Values from experiment

C4H7BrN (P-1, Z = 2, 293 K, diffraction) | lab-measured | unit cell volume 265.9 Å³
PuRu (CsCl type, Pm-3m, 2 atoms per cell) | lab-measured | unit cell volume 38.03 Å³
LiAlSiO4 (P6422, 84 atoms per cell, 296 K, diffraction) | lab-measured | unit cell volume 1069 Å³
Cr2GaC (P63/mmc, Z = 2) | lab-measured | unit cell volume 90.58 Å³
Ce2Zn17 (R-3m, hexagonal axes, 57 atoms per cell, diffraction) | lab-measured | unit cell volume 950.8 Å³
UO3 (α, P-3m1, Z = 1) | lab-measured | unit cell volume 56.78 Å³
VN (fcc, Fm-3m, 8 atoms per cell) | lab-measured | unit cell volume 70.39 Å³
ZrW2O8 (cubic, P213, 44 atoms per cell) | lab-measured | unit cell volume 767.9 Å³
LaH3 (BiF3 type (D03), Fm-3m, Z = 4) | lab-measured | unit cell volume 175.6 Å³
HgAl2Te4 (P-42m, Z = 1) | lab-measured | unit cell volume 217.8 Å³
SiO2 (P3221, Z = 3, diffraction) | lab-measured | unit cell volume 113.1 Å³
C2H2ON3 (P21/c, 32 atoms per cell, 295 K, diffraction) | lab-measured | unit cell volume 309 Å³
As2O3 (cubic arsenolite, Fd-3m, 80 atoms per cell, powder X-ray diffraction) | lab-measured | unit cell volume 1353 Å³
Ba2MgC6N6O6 (R-3, hexagonal axes, 63 atoms per cell, 153 K, diffraction) | lab-measured | unit cell volume 716.2 Å³
ZnCr2S4 (spinel, Fd-3m, 56 atoms per cell) | lab-measured | unit cell volume 996.4 Å³
FeO (face-centred cubic, Fm-3m, Z = 4) | lab-measured | unit cell volume 81.3 Å³